crystal & symmetry & system & theory & calculated energy gap [eV] & measured \\
\hline
RuSrO3 & I4/mcm & +2% strain along [001], no Poisson relaxation & PBEsol & 0.00 & unstrained RuSrO3 (phase not stated): band gap = 0 eV (metallic, no gap) \\
Ga2Se2S & Cm & - & evGW@r²SCAN & 2.46 & - \\
CaSi23 & Pm-3n & - & HSE06 & 0.00 & - \\
SnZrSr2O6 & C2/m & - & HSE06 & 5.83 & - \\
ScBaNaCl6 & P-31c & - & HSE06 & 5.72 & - \\
HgBa2Se2F2 & P-4m2 & - & GLLB-SC & 2.47 & - \\
NaScTe2 & P-42_1m & in the ScAgTe2 lattice & AM05 & 0.47 & unstrained NaScTe2 (R-3m): band gap = 1.2 eV (powder, optical absorption) \\
Li2NaAsBr6 & R3 & - & HSE06 & 3.90 & - \\
Ga2Se3 & I4_1md & - & HSE06 & 2.81 & Ga2Se3 (β, Cc): band gap = 2.04 eV (77 K, indirect, electroabsorption) \\
HfSn3O8 & C222 & - & ωB97X & 9.17 & - \\
ReMoNb2Te8 & P3m1 & - & rVV10 & 0.00 & - \\
C9H20Br4ClN & I-4 & - & HSE06 & 3.99 & - \\
C9H10N4O & P-1 & - & HSE06 & 4.48 & - \\
RhNiCa2 & R3m & - & r²SCAN+rVV10 & 0.00 & - \\
SrTlFCl2 & P2_1/m & in the TlCdFCl2 lattice & HISS & 5.51 & - \\
B1 RbCl & - & at the r2SCAN+rVV10 geometry & PBEsol-1/2 & 7.57 & band gap = 8.35 eV (NaCl structure) \\
SnMn2Tl3Br9 & P-3m1 & - & r²SCAN+U+rVV10 & 2.67 & - \\
Rh3FeHf4 & P4/mmm & - & r2SCAN & 0.00 & - \\
BeZn3S3Se & R3m & - & DD-RSH-CAM & 4.07 & - \\
C28H10F8Se4 & P2_1/c & - & r²SCAN+D3(BJ)+SOC & 1.59 & - \\
C30H34N8O8 & P-1 & - & HSE06 & 3.52 & - \\
ZnSrPBr & R-3m & - & HSE06 & 1.83 & - \\
Al19CrO30 & P1 & - & HSE06 & 5.71 & - \\
VSn2Cl6 & P2_1/c & - & HSE06 & 2.91 & - \\